At the DFT-r2SCAN level, Li4PdZnGe2 (space group #115) shows an average volume per atom of 13.9 Å³ per atom.
At the PET-OMat-S (machine-learned potential) level, ZnGeN2 (zinc germanium nitride) (space group #166) (ε_biax = -1.2% in the (0001) plane) shows an average volume per atom of 9.7 Å³ per atom. In experiments on unstrained ZnGeN2 (Pna21), the volume is 11.40 Å³/atom (diffraction).
At the DFT-r2SCAN level, Al3CrV2O12 (space group C2/m) shows an average volume per atom of 10.5 Å³ per atom.
At the r²SCAN+rVV10 level, hexagonal nickel(II) telluride shows an average volume per atom of 18.0 Å³ per atom. Experimentally, NiTe (P63/mmc) has a volume of 18.45 Å³/atom (diffraction).